Simulation summary

Within r2SCAN+rVV10, SrSnSeS in P4mm is found to have a ρ of 4.74 g cm⁻³, an energy relative to the most stable decomposition products of 23 meV per atom and an atomization energy per atom of 4.24 eV/atom. Mg3Ru2 in P4132 was studied in PBEsol, quasi-harmonic to first order, where its DFT-PBEsol average linear TEC in the range 300–1000 K equals 11.7 ×10⁻⁶ K⁻¹, its PBEsol coefficient of linear thermal expansion (CLTE) at 300 K, averaged over the three axes equals 10.8 ×10⁻⁶ K⁻¹, its PBEsol Grüneisen parameter γ at 300 K equals 1.58 and its αV BT (300 K, PBEsol) equals 3.69 MPa/K. monoclinic Cu2Se3S in P21 was studied in DFT-r2SCAN, where its rigidity modulus equals 30 GPa and its Young's modulus of elasticity equals 80 GPa. Within PET-MAD-S 1.6 (machine-learned potential), NbMo2 in I4/mmm is found to have a G_VRH of 77.83 GPa, a Hill-averaged Young's modulus of 202.1 GPa, an elastic modulus C11 of 304.6 GPa, an elastic modulus C12 of 98.99 GPa, an elastic modulus C13 of 100.7 GPa and an elastic modulus C33 of 293.4 GPa. Within DFT-PBEsol, K4ZnAs2 in R-3m (at 1 GPa) is found to have an atomic volume of 33.5 Å3/atom. As measured, K4ZnAs2 (R-3m) at ambient pressure has a volume of 36.67 Å³/atom (293 K, diffraction). alpha-WB in I41/amd was studied in PET-OMAD-S (machine-learned potential), where its G_VRH equals 180.1 GPa, its Hill-averaged Young's modulus equals 453.4 GPa, its elastic modulus C11 equals 503.2 GPa, its elastic modulus C12 equals 214.9 GPa, its elastic modulus C13 equals 217.5 GPa and its elastic modulus C33 equals 508.4 GPa. In experiments on WB (β, orthorhombic Bf CrB-type, Cmcm), the Young's modulus is 608 GPa. Within r2SCAN+D4, triclinic SbXeF9 in P1 is found to have a calculated bandgap energy of 3.18 eV. Within DFT-PBEsol, β-LiAl in Fd-3m (-2% biaxial strain in the (001) plane) is found to have a product of resistivity and electron mean free path in the ab plane of 34.15 10⁻¹⁶ Ω m², a ρ0 × λ (∥ c) of 25.58 10⁻¹⁶ Ω m², an energy relative to the unstrained structure of 2.557 meV per atom and a mean biaxial stress (tension positive) of -1.563 GPa. Within DFT-PBEsol, rutile-type RuO2 (+0.5% uniaxial strain along [001]) is found to have a mean transverse normal strain of -0.184 %. Within DFT-r2SCAN, SrPbLuSbO6 in R3 is found to have an atomic volume of 13.9 Å3/atom. Within the learned potential PET-MAD, at its own relaxed structure and not DFT's, Pt2ZnAl in Fm-3m is found to have a volume per atom (ML potential) of 14.28 Å3/atom, an energy of formation ΔEf from a machine-learned interatomic potential of -0.822 eV/atom and an energy relative to competing phases (MLIP) of 57 meV per atom. Within DFT-r2SCAN, Li8SnO6 in R-3 is found to have a magnetic moment of 0.00 Bohr magnetons per atom.